First-principles data

[r2SCAN+rVV10] Ba2CdAs2 in Ibam: net magnetic moment μ = 0.00 μB/atom
[PBEsol+SOC] CoCuPd8 in Cmmm: net magnetic moment μ = 0.41 μB/atom
[r2SCAN meta-GGA] Ni7Pd5 in #12: net magnetic moment μ = 0.62 μB/atom
[r2SCAN meta-GGA] Fe3Co in P4/mmm: net magnetic moment μ = 2.44 μB/atom; vs measured: Fe0.75Co0.25 (alloy, Im-3m): saturation moment per atom 2.45 μB (magnetization)
[r2SCAN+rVV10] Ag2MgGeO4 in #7: net magnetic moment μ = 0.00 μB/atom
[r2SCAN meta-GGA] CuInTe2 in I-42d: net magnetic moment μ = 0.00 μB/atom
[r2SCAN meta-GGA] Ba2Sr2Y2Cu6O13 in #42: net magnetic moment μ = 0.00 μB/atom
[GGA-PBEsol] NaMoIn2F6 in Fm-3m: net magnetic moment μ = 0.30 μB/atom
[r2SCAN meta-GGA] CoAl5(BO3)6 in P321: net magnetic moment μ = 0.00 μB/atom
[r2SCAN meta-GGA] Fe5RuIr6 in #71: net magnetic moment μ = 0.14 μB/atom
[r2SCAN meta-GGA] NiPdAuZn in #216: net magnetic moment μ = 0.00 μB/atom
[r2SCAN+rVV10] C10H32CuN2O14P4 in #2: net magnetic moment μ = 0.02 μB/atom
[r2SCAN meta-GGA] La21Mn8In7C12 in #225: net magnetic moment μ = 0.00 μB/atom
[r2SCAN meta-GGA] Sc7Al in Fm-3m: net magnetic moment μ = 0.00 μB/atom
[r2SCAN+U] Ag2VF6 in P42/mnm: net magnetic moment μ = 0.00 μB/atom
[r2SCAN meta-GGA] VCuGa in #107: net magnetic moment μ = 0.00 μB/atom
[r2SCAN+rVV10] C18H20CoN4O6 in #2: net magnetic moment μ = 0.06 μB/atom
[r2SCAN meta-GGA] EuCuF6 in #148: net magnetic moment μ = 0.00 μB/atom
[r2SCAN+rVV10] CsPu2Cl6 in #12: net magnetic moment μ = 1.22 μB/atom
[r2SCAN+U] Ba3BiFe2O9 in #164: net magnetic moment μ = 0.00 μB/atom
[r2SCAN+rVV10] Sb4Se3 in #166: net magnetic moment μ = 0.00 μB/atom
[optB86b-vdW] Co2Pt2NiAl in P4mm: net magnetic moment μ = 0.53 μB/atom
[DFT-LDA] TaCo3 in #59: net magnetic moment μ = 0.54 μB/atom
[r2SCAN meta-GGA] CrRh12Pt3 in #123: net magnetic moment μ = 0.00 μB/atom
[rev-vdW-DF2] MgCN2 in #166: net magnetic moment μ = 0.00 μB/atom
[r2SCAN meta-GGA] IrAl3 in #194: net magnetic moment μ = 0.00 μB/atom
[r2SCAN+U] BaAgCu2F8 in #82: net magnetic moment μ = 0.08 μB/atom
[HSE06 hybrid DFT] LiRuF6 in #149: net magnetic moment μ = 0.38 μB/atom
[optB88-vdW] TiAlO3 in Pnma, +4.5% biaxial strain in the (001) plane: net magnetic moment μ = 0.20 μB/atom
[r2SCAN meta-GGA] CuTi2Se4 in #12: net magnetic moment μ = 0.00 μB/atom
[r2SCAN+U] MgMn2F6 in #148: net magnetic moment μ = 1.11 μB/atom
[r2SCAN+rVV10] LaAuSb2 in #129: net magnetic moment μ = 0.00 μB/atom